Calculated properties

As measured, ZrOS (P213) has a volume of 15.40 Å³/atom (diffraction). According to r2SCAN+rVV10, ZrOS in P3m1, #156 has a volume of 16.9 Å³ per atom.

Experimentally, Hg (P21/c) has a volume of 45.13 Å³/atom (diffraction). According to r2SCAN meta-GGA, fcc Hg in Fm-3m has a volume of 27.5 Å³ per atom.

In the lab, VO2 (P21/c) shows a volume of 9.84 Å³/atom (diffraction). At the r2SCAN+U level, VO2 in C2/m, #12 shows a volume of 9.6 Å³ per atom.

At the PET-OMAD-S (machine-learned potential) level, CoNi3Si8 in Pm-3m, #221 shows a volume of 12.8 Å³ per atom.

At the r2SCAN meta-GGA level, K2COS2·2H2O in P1, #1 shows a volume of 15.9 Å³ per atom.

According to WC, Ti2AlB in P6_3/mmc, #194 has a volume of 14.8 Å³ per atom.

At the r2SCAN meta-GGA level, PtSbSe in P212121 shows a volume of 22.5 Å³ per atom.

According to r2SCAN meta-GGA, Mg3H(BH4)5 in Cc, #9 has a volume of 10.4 Å³ per atom.

At the DFT (PBEsol) level, chalcopyrite LiGaTe2 (at p = 2 GPa) shows a volume of 27.7 Å³ per atom.

Measurements on unstrained CdF2 (Fm-3m) find a volume of 13.03 Å³/atom (diffraction). According to PET-OMat-S (machine-learned potential), fluorite CdF2 in Fm-3m (-1.6% biaxial strain in the (001) plane) has a volume of 13.5 Å³ per atom.

In the lab, CaS (Fm-3m) shows a volume of 23.03 Å³/atom (diffraction). At the PET-MAD-S 1.6 (machine-learned potential) level, rock-salt CaS in Fm-3m, #225 shows a volume of 23.2 Å³ per atom.

At the r2SCAN meta-GGA level, CsCo2Sb2 in I4/mmm, #139 shows a volume of 27.5 Å³ per atom.